In2AlAs2P (space group Cm) by DFT-r2SCAN (remark: without LO-TO splitting) => highest-frequency Γ mode without LO–TO splitting 410 cm^-1
tetragonal AgAuCaGe2 (space group I-4m2) by DFT-PBEsol (remark: without LO-TO splitting) => highest-frequency Γ mode without LO–TO splitting 254 cm^-1
hexagonal Cu3In3Pd2 (space group P-62m) by DFT-PBEsol (remark: without LO-TO splitting) => highest-frequency Γ mode without LO–TO splitting 202 cm^-1
CuInS2 (space group R3m) by DFT-PBEsol (remark: without LO-TO splitting) => highest-frequency Γ mode without LO–TO splitting 331 cm^-1 [experiment: CuInS2 (I-42d): highest zone-centre phonon = 328 cm⁻¹ (infrared spectroscopy)]
orthorhombic AsN3Nb3Ta (space group Pmm2) by DFT-r2SCAN (remark: without LO-TO splitting) => highest-frequency Γ mode without LO–TO splitting 564 cm^-1